We ran DFT-PBEsol on Pb2Cd4Se3Te3 in Cm and found that its mean atomic volume is 32 A^3/atom. We ran r2SCAN+rVV10 on Ba6RhN2Br3 in C2/m and found that its mean atomic volume is 30 A^3/atom. Experimentally, Nb2O5 (C2/m) has a volume of 14.64 Å³/atom (diffraction). When R-niobium pentoxide in C2/m is calculated with DFT-HSE06, the mean atomic volume is 14 A^3/atom. When HfCo6Ge6 in P6/mmm (+1.6% (10-10) biaxial strain) is calculated with PET-MAD-S 1.6 (machine-learned potential), the mean atomic volume is 13 A^3/atom. We ran DFT-r2SCAN on SmMoO4Cl in C2/m and found that its mean atomic volume is 18 A^3/atom. We ran DFT-r2SCAN on Fe3CoAl4 in I4/mmm and found that its mean atomic volume is 12 A^3/atom. When AlSF in P3m1 is calculated with rVV10, the mean atomic volume is 19 A^3/atom. When Ti3CrMn4 in P4/mmm is calculated with DFT-r2SCAN, the mean atomic volume is 14 A^3/atom. We ran DFT-r2SCAN on Ga3AlN3As in P3m1 and found that its mean atomic volume is 14 A^3/atom. We ran DFT-r2SCAN on Ta4SiC2 in Cmcm and found that its mean atomic volume is 13 A^3/atom. We ran DFT-r2SCAN on CoAl6Ge2 in P-6 and found that its mean atomic volume is 16 A^3/atom. When MnRhIrO6 in P-31c is calculated with r2SCAN+U, the mean atomic volume is 11 A^3/atom. When Ti3Te2Se in C2/m is calculated with BEEF-vdW, the mean atomic volume is 23 A^3/atom. We ran DFT-r2SCAN on Ga5N4P in I-4m2 (-0.5% (001) biaxial strain) and found that its mean atomic volume is 13 A^3/atom. When Ti4Al2ON in P-3m1 is calculated with DFT-r2SCAN, the mean atomic volume is 13 A^3/atom. We ran DFT-r2SCAN on cesium trifluoride in R-3m and found that its mean atomic volume is 19 A^3/atom.